formula & space group & case & measured & method & result \\
\hline
white tin (elemental tin) & - & uniaxially strained by -1% along [001] & unstrained Sn (I41/amd): volume = 27.06 Å³/atom (298 K, diffraction) & DFT (LDA) & mean atomic volume 25.9 Å3/atom \\
güggenite (MgCu2O3) & - & uniaxially strained by -0.5% along [100] & - & optPBE-vdW & E_strained − E_unstrained 0.246 meV/atom; tension-positive uniaxial stress -1.229 GPa \\
rhombohedral Sr2NiRuZn6 & R-3m, no. 166 & - & - & DFT-r2SCAN & average imaginary part of the interband relative permittivity (800–2500 nm) 31 \\
orthorhombic Ga6P3As2Sb & Pmm2, no. 25 & - & - & r2SCAN+D3(BJ) & mean atomic volume 22.1 Å3/atom \\